DFT results

[DFT-HSE06] monoclinic Zn2Al2S5 in P2_1, monoclinic: calculated band gap = 4.27 eV
[DFT (LDA)] Al4NP2As in Pmm2, +1% uniaxial strain along [001]: calculated band gap = 0.72 eV
[TASK] rhombohedral aluminum carbide, +1% (10-10) biaxial strain: calculated band gap = 1.89 eV; vs lab value: unstrained Al4C3 (R-3m): band gap = 2.0 eV (approximate value)
[HISS+SOC] Sc6PtS2 in P-62m: calculated band gap = 0.00 eV
[rSCAN] V2C in P-31m: calculated band gap = 0.00 eV; vs lab value: VC0.5 (alloy, orthorhombic, Pbcn): band gap = 0 eV (a metal, no gap)
[DFT-r2SCAN] orthorhombic Sc3AsO7 in C222_1, orthorhombic: calculated band gap = 3.85 eV
[DFT-HSE06] D022 NbAl3 in I4/mmm, +0.75% shear strain between [100] and [001]: calculated band gap = 0.00 eV; vs lab value: unstrained NbAl3 (phase not stated): band gap = 0 eV (metallic, no gap)
[DFT-HSE06] orthorhombic Rb3BrCl2 in Immm, orthorhombic: calculated band gap = 5.84 eV
[DFT-r2SCAN] MgHf3Zr4N8 in R-3m: calculated band gap = 0.00 eV
[HISS] monoclinic Mo6MnFeAl4C4 in Cm, monoclinic, uniaxially strained by +0.8% along [010]: calculated band gap = 0.00 eV
[DFT-HSE06] HgMnTc2O8 in P-3m1: calculated band gap = 1.95 eV
[SOGGA] monoclinic Pt3Co4Ni in Pm, monoclinic: calculated band gap = 0.00 eV
[DFT (LDA)] NiAl4 in I4/mmm, (110) surface, 5.9 Å film: calculated band gap = 0.00 eV
[DFT-r2SCAN] monoclinic Hg2BeF4 in P2/c, monoclinic: calculated band gap = 2.25 eV
[rev-vdW-DF2] tetragonal ordered Ta2Se0.25S0.75 in I4mm, tetragonal, under 12 GPa pressure: calculated band gap = 0.00 eV
[DFT-r2SCAN] Ti4Zn2N in Fd-3m: calculated band gap = 0.00 eV
[DFT-HSE06] trigonal ordered TiSe0.5S0.5 in P-3m1, trigonal, superlattice period 2 + 2: calculated band gap = 0.00 eV
[DFT-HSE06] cubic Y2(CO3)3 (yttrium carbonate) in I2_13, cubic: calculated band gap = 7.73 eV
[DFT-r2SCAN] tetragonal Ta5P4 in I4/m, tetragonal: calculated band gap = 0.00 eV
[DFT-HSE06] orthorhombic SrYAuTeSe2 in Cmcm, orthorhombic: calculated band gap = 1.57 eV
[DFT-HSE06] orthorhombic NaMnS2 in Pmn2_1, orthorhombic: calculated band gap = 1.24 eV
[r2SCAN+rVV10] orthorhombic BaNiO2 in Cmcm, orthorhombic: calculated band gap = 0.79 eV
[DFT-HSE06] orthorhombic EuHo2S4 in Pnma, orthorhombic (remark: 4f levels left out): calculated band gap = 1.65 eV
[DFT-HSE06] triclinic Nd(NH2SO3)3·2H2O in P-1, triclinic (remark: 4f levels left out): calculated band gap = 7.43 eV
[DFT-HSE06] tetragonal SrPdGa3 in I4mm, tetragonal, keeping the SrPdAl3 lattice: calculated band gap = 0.00 eV
[r2SCAN+rVV10] cubic MgMn4Sn in F-43m, cubic: calculated band gap = 0.00 eV
[r2SCAN+U] Ni3CoF8 in C222: calculated band gap = 3.99 eV
[DFT-HSE06] orthorhombic Cs2Pb2Cl5F in Amm2, orthorhombic: calculated band gap = 3.20 eV
[HISS] rhombohedral PtTe in R-3m, rhombohedral, -0.8% (0001) biaxial strain: calculated band gap = 0.00 eV; vs lab value: unstrained PtTe (R-3m): band gap = 0 eV (a metal, no gap)
[DFT-r2SCAN] tetragonal MnFe2Pt in I4/mmm, tetragonal, keeping the MnFe2Ni lattice (remark: doubtful: it relaxed to a cell whose proportions differ from the given one's by over 8%): calculated band gap = 0.00 eV
[DFT-HSE06] monoclinic C2H6TeI2 (dimethyltellurium diiodide) in C2/c, monoclinic: calculated band gap = 2.23 eV
[WC] MgHf2 in R-3m: calculated band gap = 0.00 eV